Computed values

Crystal	Symmetry	Case	experiment	Functional	Remark	Result
TiVMoRh	F-43m	-	-	r2SCAN meta-GGA	-	11 component of the elastic stiffness tensor in Voigt notation 424 GPa; 12 component of the elastic stiffness tensor in Voigt notation 124 GPa; 44 component of the elastic stiffness tensor in Voigt notation 75.5 GPa
triclinic Sr2Ga2Si2PN5	P1, #1	-	-	r2SCAN meta-GGA	-	electron effective mass m* 0.41 m₀
tetragonal PdSb2O6	P4_2/mnm, #136	-	-	r2SCAN meta-GGA	-	main component Vzz of the EFG tensor at Sb -3.70 ×10²¹ V/m²; (Vxx − Vyy)/Vzz at the Sb site 0.04; abs(CQ) for Sb 48.6 MHz; highest NQR transition frequency for Sb 14.6 MHz
InNiBi	F-43m	on the lattice of InNiSb	-	BLYP	-	total magnetic moment per atom 0.00 μB per atom
orthorhombic Ba3Sn13	Amm2, #38	-	-	r2SCAN meta-GGA	-	number of electrons in occupied 5p states per Ba atom 6.0; normalized first moment of the occupied Ba 5p projected density of states about EF -14.07 eV; number of electrons in occupied 5s states per Sn atom 1.7; normalized first moment of the occupied Sn 5s projected density of states about EF -6.73 eV; number of electrons in occupied 5p states per Sn atom 2.6; normalized first moment of the occupied Sn 5p projected density of states about EF -2.76 eV
cubic ZnO	F-43m, #216	[001]–[110] shear strain: +3.38%	unstrained ZnO (wurtzite, P63mc): thermal conductivity = 60 W/(m K) (300 K)	GGA-PBEsol	-	lowest q = 0 optical phonon frequency ν_opt (minus sign if imaginary) 382.4 1/cm; direction-averaged lattice contribution to the thermal conductivity at room temperature 52.77 W/(m·K); directionally averaged lattice thermal conductivity at room temperature without isotope scattering 58.99 W/(m·K)
monoclinic PdSe2O5	C2/c, #15	fluorine replacing oxygen (FO), on the 8f position with (x, y, z) = (0.13, 0.23, 0.13)	-	r2SCAN+rVV10 with HSE06 band edges	-	no. of unpaired e⁻ (charge +1) 0.00; no. of unpaired e⁻ (charge 0) 1; no. of unpaired e⁻ (charge -1) 0.00
NaCeSe2	R-3m	-	-	r2SCAN+rVV10 shifted to the HSE06 gap	-	RI at 589 nm (polarization ⊥ c) 2.28; refractive index for 589 nm light polarised parallel to the c-axis 2.15
monoclinic C4H7BrINS2	Cc, #9	-	-	r2SCAN+D3(BJ)	-	lowest q = 0 optical phonon frequency ν_opt (minus sign if imaginary) 31.57 1/cm
monoclinic Mg2Ga2Al3	C2/m, #12	-	-	r2SCAN meta-GGA	-	resistivity–mean free path product along the worst axis 18.0 ×10⁻¹⁶ Ω m²
C10H13ClN3O3P	P-1	-	-	r2SCAN+rVV10	-	nearest-neighbour C–Cl distance 1.73 angstrom
tetragonal AgSb3Te4	I4/mmm, #139	-	-	HSE06 hybrid DFT	-	computed band-gap energy 0.00 eV
Sr2AuGe2	C2/m	-	-	r2SCAN meta-GGA	-	density 6.46 g/cm3; energy above the convex hull of competing phases 4 meV atom⁻¹; E_coh per atom 3.69 eV atom⁻¹; density of states at the Fermi energy 0.44 per eV per atom
tetragonal Si3Ge(110) [diamond structure (100)] deposited on tetragonal Zn3P2(001)	-	-	-	r2SCAN+rVV10 with HSE06 band edges	-	band offset VBM(Si3Ge) − VBM(Zn3P2) -0.28 eV; band offset CBM(Si3Ge) − CBM(Zn3P2) -0.63 eV
monoclinic Zr4Co2In5	P2/m, #10	-	-	r2SCAN meta-GGA	-	logarithmic derivative of the magnetic moment with respect to volume 1.88; B 99.3 GPa
orthorhombic Sr4NiTaO8	Cmmm, #65	-	-	r2SCAN+U	-	energy above hull (E_hull) 0.0 meV atom⁻¹; density 6.18 g/cm3; spin-orbit-corrected formation energy per atom -2.903 eV atom⁻¹
orthorhombic W2Co3Al	Cmmm, #65	under biaxial strain of -3.6% in the (001) plane, other dimensions fixed	-	EAM (force field)	-	lowest q = 0 optical phonon frequency ν_opt (minus sign if imaginary) 58.27 1/cm
triclinic Cu8Ga7SbO16	P1, #1	-	-	r2SCAN meta-GGA	-	ε_elec from r2SCAN 5.84
cubic Sr4HfV3O12	Im-3m, #229	double counting: following, bands: r2scan, kelvin: 600	-	r2SCAN+DMFT at 600 K, paramagnetic	-	band gap of the paramagnetic state from DMFT 0.0 eV; maximum single-axis long-lived local moment of the paramagnetic phase from DMFT 0.68 μB; maximum root-mean-square z component of the instantaneous local moment in DMFT 1.56 μB
orthorhombic La3Ag3Ga2	Cmcm, #63	-	-	r2SCAN meta-GGA	-	computed band-gap energy 0.00 eV
orthorhombic Sr2In2O5(100) with a C49 ZrSi2(010) overlayer	-	-	-	r2SCAN+rVV10	-	shortest film–substrate distance 1.84 angstrom
Hf3Ga2	P4/mbm	+3% biaxial strain in the (001) plane, other dimensions held	-	HSE06 hybrid DFT	-	computed band-gap energy 0.00 eV
rhombohedral ZnInAsSe	R3m, #160	-	-	HSE06 + SOC	-	undoped Seebeck coefficient at 600 K in the density-of-states scattering model -753 μV/K; undoped Seebeck coefficient at 900 K in the density-of-states scattering model -509 μV/K
orthorhombic Tm3B5O12	Pmna, #53	missing oxygen atom (VO), 4h site at (0, 0.24, 0.93)	-	r2SCAN with HSE06 band edges	further charges may be stable	photoluminescence linewidth at room temperature for recombination of a valence-band hole with the defect in charge state 0 0.93 eV
tetragonal Y2Rh2Au	P4/mbm, #127	-	-	r2SCAN meta-GGA	-	D(EF) 0.55 per eV per atom
monoclinic Zn2OSe	P2_1, #4	-	-	r2SCAN+rVV10	-	formation energy -1.20 eV atom⁻¹
tetragonal Ti2TaSn	P4/mmm, #123	-	-	r2SCAN meta-GGA	-	volume 18.1 Å³/atom
rhombohedral Ca4NiO6	R-3c, #167	nickel antisite on the calcium site (NiCa), Wyckoff position 6a (0, 0, 0.25)	-	r2SCAN with HSE06 band edges	further charges may be stable	reorganization energy for hole capture by the q = 0 defect 0.73 eV; mean phonon energy of the q → q + 1 hole-capture transition with q = 0 40 meV; photoluminescence linewidth at room temperature for recombination of a valence-band hole with the defect in charge state 0 0.50 eV
orthorhombic CaTi2O5	Pbam, #55	titanium antisite on the calcium site (TiCa)	-	r2SCAN with HSE06 band edges	further charges may be stable	no. of unpaired e⁻ (charge +3) 1; no. of unpaired e⁻ (charge +2) 0.00; no. of unpaired e⁻ (charge +1) 1
trigonal NaMn(SCN)3·3H2O	P-3, #147	-	volume = 14.11 Å³/atom (diffraction)	r2SCAN+rVV10	-	volume 13.2 Å³/atom
orthorhombic MgAgGa	Pmma, #51	-	-	r2SCAN meta-GGA	-	formation energy -0.12 eV atom⁻¹
triclinic Tl2HgPaBr6	P1, #1	-	-	r2SCAN+rVV10	-	magnetization 0.032 T